Simulation summary

Zr3O (space group P6322), ε_biax = +0.5% in the (0001) plane by SevenNet-l3i5 (machine-learned potential) → V/N 18 Å³ per atom; vs observed: unstrained Zr3O (R-3c): volume 17.83 Å³/atom (diffraction)
ordered Sr0.5Ca0.5O2 (space group C2/m) by r2SCAN → V/N 13 Å³ per atom
Ca2Nd2Cu3O8 (space group I4/mmm) by r2SCANh → V/N 12 Å³ per atom
PrGeSi (space group Imma) by r2SCAN → V/N 22 Å³ per atom